DFT results

r2SCAN predicts that Lu1 Mn6 Sn6 (P6/mmm, hexagonal) has a magnetic moment of 0.0 μB/atom.

r2SCAN+rVV10 gives As2 Au1 O1 Sr5 (Cmc2₁, orthorhombic) a magnetic moment of 0.0 μB/atom.

r2SCAN gives Al1 Sc1 (Pbcm, orthorhombic) a magnetic moment of 0.1 μB/atom.

r2SCAN predicts that Nd3Ga5SiO14 (P3) (remark: 4f moments left out) has a magnetic moment of 0.0 μB/atom.

r2SCAN+U predicts that Cr1 O6 P2 (C2/c, monoclinic) has a magnetic moment of 0.0 μB/atom.

r2SCAN+U predicts that Ag2 F6 V1 (P4₂/mnm, tetragonal) has a magnetic moment of 0.0 μB/atom.

r2SCAN gives tetragonal Mn₂RhSn a magnetic moment of 0.0 μB/atom. In the lab, it shows a saturation moment per atom of 0.4925 μB (inverse tetragonal Heusler, 1.8 K, SQUID magnetometry).

r2SCAN predicts that Cu2 Fe2 O5 S2 Sr3 (I4/mmm, tetragonal) has a magnetic moment of 0.0 μB/atom.